Simulation summary

Calculations on Sr₃AlSbO₇ in I4mm with DFT-r2SCAN yield an energy above the convex hull of 50 meV atom⁻¹, a cohesive energy (E_coh) of 5.39 eV/atom, a density ρ of 5.52 g/cc and a formation energy per atom including spin-orbit coupling of -2.770 eV/atom. Calculations on LaAsO3 in P21/c with DFT-r2SCAN yield a mean onsite force constant of the lanthanum atoms of 174 N/m, a mean onsite force constant of the arsenic atoms of 449 N/m and a mean onsite force constant of the oxygen atoms of 187 N/m. Calculations on Hf₃Ti₂W in Cmmm with DFT-r2SCAN yield a density of electronic states g(E) within roughly 0.4 eV on either side of the Fermi level of 1.334 states/eV per atom. Calculations on Rb3IrO6 in P4/mnc with DFT-r2SCAN yield a V/N of 18.5 Å³/atom. With DFT-PBEsol, we obtain for In₄Se₃S₂ in C2/m a density of electronic states g(E) within roughly 0.2 eV on either side of the Fermi level of 0.245 states/eV per atom. Calculations on Mg₃ZrPd₄ in P4/mmm with DFT-PBEsol yield a ΔE_f of -0.68 eV/atom. With DFT-r2SCAN, we obtain for BaSrAg2Te2F2 in P4mm a max. thickness-shear k² of 0.4 %, a maximum effective transverse piezoelectric coefficient e_31,f of 0.15 C m⁻² and a maximum energy harvesting figure of merit of 0.19 GPa. Calculations on interstitial H in Tl2(IO3)3 in P-1 (in equilibrium with the phases into which the crystal would decompose) with r²SCAN with HSE06 band edges yield a ΔE_f(q = +1) with the Fermi energy at the VBM of -0.70 eV and a ΔE_f(q = -1) with the Fermi energy at the VBM of 3.55 eV. Measurements on SrAl2O4 (P21) find a refractive index of 1.649 (at 589 nm, least principal value). Calculations on SrAl₂O₄ in P2₁ with DFT-HSE06 yield a high-frequency dielectric constant ε_∞ of 2.68, a real part of the refractive index of 1.64, a birefringence magnitude of 0.011, a sub-gap reflectivity R of 0.058 and an electronic part of the polarisability (α_el) of 8.21 Å³ per formula unit. With DFT-PBEsol, we obtain for a V_Fe⁰ center (site 2 of 2) in LiFeO₃ in P1 (calculated in a cell of 30 atoms) (remark: not the ground state) a total magnetic moment per cell of 10 Bohr magnetons and a largest local spin magnetic moment μ_spin of 1.834 Bohr magnetons. Calculations on Y₆Cr₂InN₃ in C2/m with MACE-MPA-0 (machine-learned potential) (remark: not the ground state) yield a bulk modulus K of 66 GPa. Measurements on TiPt (Pm-3m) find a volume of 16.26 Å³/atom (diffraction). Calculations on B19 TiPt in Pmma with DFT-r2SCAN yield a V/N of 15.4 Å³/atom. Calculations on an Al_Sn center in ordered Sn₀.₇₅Ge₀.₂₅O₂ in Immm (4f site at (0.25, 0.5, 0)) with r²SCAN with HSE06 band edges yield an unpaired-electron count n_unp at a net charge of +1 of 0.00, an unpaired-electron count n_unp at a net charge of 0 of 1 and an unpaired-electron count n_unp at a net charge of -1 of 0.00. Calculations on P6/mmm LaCu2(10-10) on P-4m2 AlInAs2(100) [zincblende (110)] with r²SCAN+rVV10 (remark: this method failed a lab check: work of separation) yield an ideal work of separation of 1.95 J/m2. Calculations on electron self-trapping in half-Heusler ScNiSb with DFT-r2SCAN (remark: no self-trapped carrier was found) yield a self-trapping energy of 0.00 eV. Calculations on InSbSe₂Te in Cm with rVV10 yield a density of electronic states g(E) within roughly 0.4 eV on either side of the Fermi level of 0.104 states/eV per atom. With DFT-r2SCAN, we obtain for ScHfAg₂Sn₂ in P3m1 a reflection dip wavelength λ_dip of 410 nm and a reflectance at the dip minimum of 46 %. With DFT-PBEsol, we obtain for Sn₇Sb₂Te₂ in R3̄m a calculated energy gap of 0.00 eV. Calculations on Ba₂CuIO₆ in I4/mmm with DFT-r2SCAN yield an unsigned quadrupole coupling constant (QCC) of Cu of 7.48 MHz, a position of the highest-frequency peak in the copper NQR spectrum of 3.74 MHz, an EFG V_zz (I) of 1.14 ×10²¹ V/m², an EFG asymmetry parameter η at the I site of 0.00, an unsigned quadrupole coupling constant (QCC) of I of 18.9 MHz and a position of the highest-frequency peak in the iodine NQR spectrum of 5.67 MHz. Calculations on Ba₂SrCu₃F₁₄ in C2/c with DFT-r2SCAN yield an unsigned quadrupole coupling constant (QCC) of Sr of 26.4 MHz and a position of the highest-frequency peak in the strontium NQR spectrum of 4.26 MHz. Calculations on CoCuF₄ in Cmmm (superlattice with a 1 + 1 repeat) with PET-OMat-S (machine-learned potential) yield a largest normal-mode wavenumber at the simulation cell's Brillouin-zone center of 452.8 cm-1. Calculations on Ti₂NiZn in Pmma with DFT-r2SCAN yield a Fermi-level density of states of 0.60 per eV per atom. Calculations on MgSb₂Te₄ in C2/m with r²SCAN+rVV10 yield a shear modulus of 19.0 GPa, an elastic modulus (E) of 48.4 GPa, a Poisson's ratio of 0.27, a density ρ of 5.80 g/cc, a bulk modulus of 35.1 GPa and a universal anisotropy index A^U of 0.76. Calculations on Zr₂AuAg in I4/mmm with DFT-HSE06 yield a density of electronic states g(E) within roughly 0.2 eV on either side of the Fermi level of 0.900 states/eV per atom and an avg. Fermi velocity v_F of 5.531 10⁵ m/s. Calculations on V₂RhPt₃ in Pmm2 with DFT-r2SCAN yield a shear modulus of 112 GPa, an elastic modulus (E) of 291 GPa, a Poisson's ratio of 0.31, a density ρ of 15.3 g/cc, a bulk modulus of 251 GPa and a universal anisotropy index A^U of 1.1. With DFT-r2SCAN, we obtain for the (010) surface of orthorhombic LaTaO₄ (O-terminated, with La beneath) an empty surface state depth below E_C of 0.10 eV and a direction-averaged surface stress (tensile positive) of 0.1 N/m. Calculations on Li2B10H10 in P6422 with DFT-r2SCAN yield a mean atoms-in-molecules (AIM) basin volume for Li of 3.6 Å^3, a mean atoms-in-molecules (AIM) basin volume for B of 7.3 Å^3 and a mean atoms-in-molecules (AIM) basin volume for H of 11.3 Å^3. Calculations on Rb₂HgO₂ in I4/mmm with DFT-r2SCAN (remark: without LO-TO splitting) yield a highest-frequency Γ mode without LO–TO splitting of 616 cm-1. With DFT-r2SCAN, we obtain for hexagonal YPdAl in P-62m a ρ(300 K) of 34.0 μΩ·cm. Calculations on RbAg(HF₂)₂ in I222 with DFT-r2SCAN yield a minimum H–F interatomic distance of 1.14 Å, a minimum Ag–F interatomic distance of 2.38 Å and a minimum Rb–F interatomic distance of 2.83 Å. Calculations on RbGaS2 in C2/c (at 300 K) with r²SCAN+rVV10 yield a median mean free path of heat carriers of 32 nm, a median velocity of the phonons responsible for heat conduction of 2.0 km/s and a median lifetime of heat-carrying phonons of 13 ps. Calculations on the (100) surface of La₂NiRhZn₄ in Amm2 (terminated by a half layer of Zn, with LaNi beneath and, on the other side, terminated by a half layer of Zn, with Zn and LaRh beneath) with DFT-r2SCAN yield an average surface energy of 1.23 J/m2 and a mean tensile surface stress averaged over in-plane directions of 0.7 N/m.